Computed values

When TiB (Pnma) is measured, the band gap is 0 eV (a metal, no gap). TiB (Pnma) was studied in PBE, where its theoretical band gap equals 0.00 eV.

NaTlO<sub>2</sub> (R-3m, rhombohedral) was studied in r2SCANh, where its theoretical band gap equals 1.75 eV.

KNa<sub>5</sub>Bi<sub>2</sub> (R3m, rhombohedral) was studied in r2SCAN+rVV10, where its theoretical band gap equals 0.21 eV.

CsMgF3 (Pm-3m) was studied in DD-r2SCANH with spin-orbit coupling, where its theoretical band gap equals 11.80 eV.

Na<sub>4</sub>Al<sub>3</sub>Si<sub>3</sub>O<sub>12</sub>Cl (P-43n, cubic) was studied in r2SCAN+rVV10, where its theoretical band gap equals 5.33 eV.

In<sub>3</sub>STe<sub>2</sub> (P-3m1, trigonal) was studied in PBE, where its theoretical band gap equals 0.00 eV.

O3-NaScO<sub>2</sub> (R-3m, rhombohedral) was studied in PBEsol, where its theoretical band gap equals 4.04 eV.

Within HSE06, Rb<sub>2</sub>Ge<sub>2</sub>Si<sub>2</sub>O<sub>7</sub> (P-31m, trigonal) is found to have a theoretical band gap of 4.44 eV.

Within PBE0@PBE, mullite-type Bi<sub>2</sub>Al<sub>4</sub>O<sub>9</sub> (+2% biaxial strain in the (001) plane) is found to have a theoretical band gap of 4.84 eV.

NaLi2Bi (Fm-3m) was studied in HSE06, where its theoretical band gap equals 0.85 eV.

ZrICl<sub>2</sub> (Amm2, orthorhombic) was studied in HSE06, where its theoretical band gap equals 0.90 eV.

cryolite-type potassium hexafluoroyttrate (P2<sub>1</sub>/c, monoclinic) was studied in PBE, where its theoretical band gap equals 6.47 eV.

Within LDA, RhRu<sub>3</sub> (P-6m2, hexagonal) is found to have a theoretical band gap of 0.00 eV.

As measured, ZnO (P63mc) has a band gap of 3.44 eV. Within PBE+D3(BJ), zinc oxide is found to have a theoretical band gap of 0.80 eV.

rutile tungsten dioxide (on the lattice of IrO2) was studied in r2SCAN, where its theoretical band gap equals 0.00 eV.

Ba4BiAsO (I4mm) was studied in HSE06, where its theoretical band gap equals 1.12 eV.

Within PBE, Mn<sub>3</sub>Pt<sub>4</sub> (I4/mmm, tetragonal) is found to have a theoretical band gap of 0.00 eV.

As measured, LiInSe2 (Pna21) has a band gap of 2.86 eV. Within r2SCAN, β-NaFeO2-type lithium indium diselenide is found to have a theoretical band gap of 2.17 eV.

Experimentally, AgGaTe2 (I-42d) has a band gap of 1.32 eV (chalcopyrite, 300 K). chalcopyrite silver gallium telluride was studied in GLLB-SC, where its theoretical band gap equals 0.83 eV.

Within HSEsol, Li<sub>3</sub>LuO<sub>3</sub> (P2<sub>1</sub>/c, monoclinic) is found to have a theoretical band gap of 6.50 eV.

SrMg3O4 (Pm-3m) was studied in PBE0@PBE, where its theoretical band gap equals 4.49 eV.

Within r2SCANh, Na<sub>4</sub>TiS<sub>4</sub> (I-42m, tetragonal) is found to have a theoretical band gap of 3.46 eV.

AlTeI (Pnnm) was studied in HSE06, where its theoretical band gap equals 3.06 eV.

Within PBE, InAl3Sb2As2 (P-4m2) is found to have a theoretical band gap of 0.87 eV.

Experiment gives unstrained SrTe (Fm-3m) a smallest direct gap of 3.6 eV (optical spectroscopy). Within PBEsol, rock-salt SrTe (Fm-3m) (+3.6% biaxial strain in the (111) plane, other dimensions held) is found to have a theoretical band gap of 1.60 eV.

In experiments on CdIn2Te4 (I-4), the band gap is 1.2 eV (295 K, photocurrent spectroscopy). Within HSE06@PBE, defect chalcopyrite CdIn2Te4 (I-4) is found to have a theoretical band gap of 1.47 eV.

Within HSE06, pyrochlore lutetium pyrogermanate (Fd-3m, cubic) is found to have a theoretical band gap of 5.30 eV.

Within HSE06, KAgO2 (C2/m) is found to have a theoretical band gap of 2.45 eV.

Within PBEsol, BeHgZnTe<sub>3</sub> (P3m1, trigonal) is found to have a theoretical band gap of 0.50 eV.

Within HSE06, thallium hafnium chloride (R-3, rhombohedral) is found to have a theoretical band gap of 4.94 eV.

Within PBEsol, copper pyrophosphate (C2/m, monoclinic) is found to have a theoretical band gap of 0.76 eV.

rhodium silicide (P2<sub>1</sub>/c, monoclinic) was studied in SCAN, where its theoretical band gap equals 0.00 eV.